Computed values

## Heusler LuPd2Sn
PET-OMAD-S (machine-learned potential) results
volume: 18.1 Å³/atom
experiment: volume 18.34 Å³/atom (diffraction)

## LaBiTe2 (space group R-3m)
r2SCAN+rVV10 results
volume: 37.6 Å³/atom

## ScAsPo (space group P4/nmm)
r2SCAN+rVV10 results
volume: 25.2 Å³/atom

## SrCd2As2 (space group P-3m1)
optB88-vdW results
volume: 26.7 Å³/atom

## B2 PdCu (space group Pm-3m, #221), pressurized to 10 GPa
r2SCAN meta-GGA results
volume: 12.6 Å³/atom
experiment: PdCu (Pm-3m) at ambient pressure: volume 13.34 Å³/atom (diffraction)

## CPNCl2 (space group P21)
r2SCAN+D4 results
volume: 24.2 Å³/atom

## inverse spinel Mn2FeO4 (space group Imma, #74)
r2SCAN meta-GGA results
volume: 10.9 Å³/atom

## CsPd3Tl5 (space group P6/mmm, #191)
r2SCAN meta-GGA results
volume: 29.7 Å³/atom

## Na3As-type sodium antimonide
DFT (PBEsol) results
volume: 29.0 Å³/atom
experiment: volume 29.48 Å³/atom (diffraction)

## ErOCl (space group R-3m, #166)
r2SCAN+rVV10 results
volume: 18.5 Å³/atom

## SrAl2SiP (space group P3m1)
r2SCAN meta-GGA results
volume: 21.9 Å³/atom

## monoclinic bismuth chromite
r2SCAN meta-GGA results
volume: 11.9 Å³/atom
experiment: volume 11.77 Å³/atom (80 K, diffraction)